the Tb<sub>3</sub>Au<sub>3</sub>GeSb<sub>3</sub> (12-32) surface in R3c, rhombohedral was studied in r2SCAN meta-GGA, where its E<sub>surf</sub> equals 0.94 J m⁻². Within r2SCAN meta-GGA, Cu<sub>2</sub>Mg<sub>7</sub>O<sub>9</sub> in P-1, triclinic (temp. 600 K) is found to have a κ<sub>L</sub> along a in a single 100 nm grain of 5.4 W/(m K), a single-grain lattice thermal conductivity κ<sub>l</sub> (b axis, 100 nm grain) of 4.2 W/(m K) and an intragrain lattice thermal conductivity along c for a grain size of 100 nm of 4.8 W/(m K). the Al<sub>3</sub>Sc(111)/Al<sub>2</sub>O<sub>3</sub>(01−12) (corundum type) interface was studied in r²SCAN+rVV10 (remark: this method failed a lab check: a work of adhesion's change between two substrates), where its work of separation equals 1.25 J m⁻², its work of adhesion (limited to the metal's work of cohesion) equals 1.25 J m⁻² and its Young's contact angle equals 100 deg. Within r2SCAN meta-GGA, Li<sub>3</sub>TbEr<sub>2</sub>Se<sub>6</sub> in C2/m, monoclinic (remark: 4f levels left out) is found to have a calculated E<sub>g</sub> of 2.00 eV. Within r2SCAN meta-GGA, Sr<sub>2</sub>Pt<sub>4</sub>Zn<sub>3</sub>Ga in P-4m2, tetragonal is found to have a V<sub>zz</sub>(Sr) of -0.83 ×10²¹ V/m², an asymmetry parameter η of the Sr EFG tensor of 0.24, a Sr quadrupolar coupling magnitude of 6.15 MHz, a max. NQR freq. (Sr) of 1.02 MHz, a V<sub>zz</sub>(Ga) of 0.22 ×10²¹ V/m² and an asymmetry parameter η of the Ga EFG tensor of 0.00. As measured, Sn (Fd-3m) has a volume of 34.19 Å³/atom (diffraction), a density of 5.76 g/cm³ (gray) and a bulk modulus of 43 GPa (diamond cubic (alpha)). Within r2SCAN meta-GGA, gray tin (Sn) is found to have a relative volume increase due to zero-point motion of 0.27 % of volume, an equilibrium volume at room temperature of 35.62 Å3/atom, a density at room temperature of 5.53 g/cm³, a static bulk modulus of 43 GPa, a modulus of hydrostatic compression at a temperature of 0 K of 42 GPa and a modulus of hydrostatic compression at a temperature of 300 K of 42 GPa. Within r2SCAN meta-GGA, La4Sn2Si in C2/m is found to have a total spin magnetic moment with spin-orbit coupling of 1.33 μB per formula unit. CsAgCdO<sub>2</sub> in C2/m, monoclinic was studied in MACE-MPA-0 (machine-learned potential), where its frequency of the lowest Γ-point optical mode (negative values denote imaginary frequencies) equals 21.70 cm^-1.